Calculated properties

We ran r2SCAN on orthorhombic GeO4Ti (space group Cmmm) (temperature: 300, grain: 20) and found that its r2SCAN Boltzmann-transport lattice thermal conductivity κl along the best-conducting direction at 300 K is 28.75 W m⁻¹ K⁻¹, its mean κ_lat at 300 K with no phonon–isotope scattering (r2SCAN phonon BTE) is 20.03 W m⁻¹ K⁻¹, its relative weight of four-phonon processes in the scattering of heat-conducting phonons at 300 K (r2SCAN Boltzmann transport) is 6.6 %, its Λ50 at 300 K (phonon BTE, r2SCAN) is 26.8 nm, its r2SCAN phonon thermal conductivity in the a direction at 300 K from Boltzmann transport theory is 13.84 W m⁻¹ K⁻¹ and its lattice contribution to the thermal conductivity along b at 300 K (Boltzmann transport, r2SCAN meta-GGA) is 16.58 W m⁻¹ K⁻¹.
When wurtzite BeTe (temperature: 300) is calculated with r2SCAN, the r2SCAN Boltzmann-transport lattice thermal conductivity κl along the best-conducting direction at 300 K is 61.43 W m⁻¹ K⁻¹, the mean κ_lat at 300 K with no phonon–isotope scattering (r2SCAN phonon BTE) is 119.30 W m⁻¹ K⁻¹, the relative weight of four-phonon processes in the scattering of heat-conducting phonons at 300 K (r2SCAN Boltzmann transport) is 10.3 %, the Λ50 at 300 K (phonon BTE, r2SCAN) is 138.4 nm, the r2SCAN phonon thermal conductivity in the a direction at 300 K from Boltzmann transport theory is 61.43 W m⁻¹ K⁻¹ and the lattice contribution to the thermal conductivity along b at 300 K (Boltzmann transport, r2SCAN meta-GGA) is 61.43 W m⁻¹ K⁻¹.
When triclinic In2STe4 (space group P-1) (temperature: 300) is calculated with r²SCAN+rVV10, the r2SCAN Boltzmann-transport lattice thermal conductivity κl along the best-conducting direction at 300 K is 2.97 W m⁻¹ K⁻¹, the mean κ_lat at 300 K with no phonon–isotope scattering (r2SCAN phonon BTE) is 1.47 W m⁻¹ K⁻¹, the relative weight of four-phonon processes in the scattering of heat-conducting phonons at 300 K (r2SCAN Boltzmann transport) is 10.0 %, the Λ50 at 300 K (phonon BTE, r2SCAN) is 35.0 nm, the r2SCAN phonon thermal conductivity in the a direction at 300 K from Boltzmann transport theory is 1.00 W m⁻¹ K⁻¹ and the lattice contribution to the thermal conductivity along b at 300 K (Boltzmann transport, r2SCAN meta-GGA) is 2.97 W m⁻¹ K⁻¹.
We ran r2SCAN on orthorhombic GaGd3O6 (space group Cmc21) (temperature: 300) (remark: without scattering by spins) and found that its r2SCAN Boltzmann-transport lattice thermal conductivity κl along the best-conducting direction at 300 K is 6.21 W m⁻¹ K⁻¹, its mean κ_lat at 300 K with no phonon–isotope scattering (r2SCAN phonon BTE) is 5.06 W m⁻¹ K⁻¹, its r2SCAN phonon thermal conductivity in the a direction at 300 K from Boltzmann transport theory is 4.85 W m⁻¹ K⁻¹, its lattice contribution to the thermal conductivity along b at 300 K (Boltzmann transport, r2SCAN meta-GGA) is 4.07 W m⁻¹ K⁻¹ and its lattice thermal conductivity along the c axis at 300 K (BTE, r2SCAN) is 6.21 W m⁻¹ K⁻¹. In experiments on it, the thermal conductivity is 3.2 W/(m K) (polycrystal, 98% dense, 295 K, laser flash).
We ran r²SCAN+rVV10 on monoclinic ordered SiTe0.5Se1.5 (space group C2) (temperature: 300) and found that its r2SCAN Boltzmann-transport lattice thermal conductivity κl along the best-conducting direction at 300 K is 6.32 W m⁻¹ K⁻¹, its mean κ_lat at 300 K with no phonon–isotope scattering (r2SCAN phonon BTE) is 5.37 W m⁻¹ K⁻¹, its relative weight of four-phonon processes in the scattering of heat-conducting phonons at 300 K (r2SCAN Boltzmann transport) is 9.5 %, its Λ50 at 300 K (phonon BTE, r2SCAN) is 40.8 nm, its r2SCAN phonon thermal conductivity in the a direction at 300 K from Boltzmann transport theory is 4.67 W m⁻¹ K⁻¹ and its lattice contribution to the thermal conductivity along b at 300 K (Boltzmann transport, r2SCAN meta-GGA) is 4.50 W m⁻¹ K⁻¹.
When orthorhombic Pt3Se8Ta2 (space group Pbam) is calculated with r2SCAN, the r2SCAN Boltzmann-transport lattice thermal conductivity κl along the best-conducting direction at 300 K is 17.22 W m⁻¹ K⁻¹.
We ran r²SCAN+rVV10 on AgCuIn2Te2Se2 (space group C2) and found that its r2SCAN Boltzmann-transport lattice thermal conductivity κl along the best-conducting direction at 300 K is 2.33 W m⁻¹ K⁻¹.
We ran r2SCAN on trigonal Au3CsS2 (space group P-3m1) (temperature: 300) and found that its r2SCAN Boltzmann-transport lattice thermal conductivity κl along the best-conducting direction at 300 K is 0.47 W m⁻¹ K⁻¹, its mean κ_lat at 300 K with no phonon–isotope scattering (r2SCAN phonon BTE) is 0.39 W m⁻¹ K⁻¹, its relative weight of four-phonon processes in the scattering of heat-conducting phonons at 300 K (r2SCAN Boltzmann transport) is 40.0 %, its Λ50 at 300 K (phonon BTE, r2SCAN) is 3.0 nm, its r2SCAN phonon thermal conductivity in the a direction at 300 K from Boltzmann transport theory is 0.47 W m⁻¹ K⁻¹ and its lattice contribution to the thermal conductivity along b at 300 K (Boltzmann transport, r2SCAN meta-GGA) is 0.47 W m⁻¹ K⁻¹.
When rhombohedral AlCdSbTe (space group R3m) is calculated with r2SCAN, the r2SCAN Boltzmann-transport lattice thermal conductivity κl along the best-conducting direction at 300 K is 9.76 W m⁻¹ K⁻¹.
When tetragonal ordered Cu2Cd0.5Zn0.5SnS4 (space group P-42m) is calculated with r2SCAN, the r2SCAN Boltzmann-transport lattice thermal conductivity κl along the best-conducting direction at 300 K is 7.42 W m⁻¹ K⁻¹, the mean κ_lat at 300 K with no phonon–isotope scattering (r2SCAN phonon BTE) is 7.04 W m⁻¹ K⁻¹, the relative weight of four-phonon processes in the scattering of heat-conducting phonons at 300 K (r2SCAN Boltzmann transport) is 18.9 %, the Λ50 at 300 K (phonon BTE, r2SCAN) is 177.0 nm, the r2SCAN phonon thermal conductivity in the a direction at 300 K from Boltzmann transport theory is 7.42 W m⁻¹ K⁻¹ and the lattice contribution to the thermal conductivity along b at 300 K (Boltzmann transport, r2SCAN meta-GGA) is 7.42 W m⁻¹ K⁻¹.
When trigonal Ga4In2O9 (space group P-3c1) is calculated with r2SCAN, the r2SCAN Boltzmann-transport lattice thermal conductivity κl along the best-conducting direction at 300 K is 8.68 W m⁻¹ K⁻¹.
We ran r2SCAN on cubic TeZn (space group F-43m) and found that its r2SCAN Boltzmann-transport lattice thermal conductivity κl along the best-conducting direction at 300 K is 18.97 W m⁻¹ K⁻¹.
When orthorhombic CdGa4O8Sr (space group Imm2) is calculated with r2SCAN, the r2SCAN Boltzmann-transport lattice thermal conductivity κl along the best-conducting direction at 300 K is 1.48 W m⁻¹ K⁻¹.
We ran r2SCAN on monoclinic Cu2O2Pb (space group C2/c) and found that its r2SCAN Boltzmann-transport lattice thermal conductivity κl along the best-conducting direction at 300 K is 3.50 W m⁻¹ K⁻¹.
We ran r2SCAN on cubic F3RbZn (temperature: 300) and found that its r2SCAN Boltzmann-transport lattice thermal conductivity κl along the best-conducting direction at 300 K is 3.63 W m⁻¹ K⁻¹, its mean κ_lat at 300 K with no phonon–isotope scattering (r2SCAN phonon BTE) is 3.66 W m⁻¹ K⁻¹, its relative weight of four-phonon processes in the scattering of heat-conducting phonons at 300 K (r2SCAN Boltzmann transport) is 10.7 %, its Λ50 at 300 K (phonon BTE, r2SCAN) is 6.6 nm, its r2SCAN phonon thermal conductivity in the a direction at 300 K from Boltzmann transport theory is 3.63 W m⁻¹ K⁻¹ and its lattice contribution to the thermal conductivity along b at 300 K (Boltzmann transport, r2SCAN meta-GGA) is 3.63 W m⁻¹ K⁻¹.
We ran r2SCAN on trigonal BrI2N3Sr6 (space group P-3m1) and found that its r2SCAN Boltzmann-transport lattice thermal conductivity κl along the best-conducting direction at 300 K is 3.37 W m⁻¹ K⁻¹.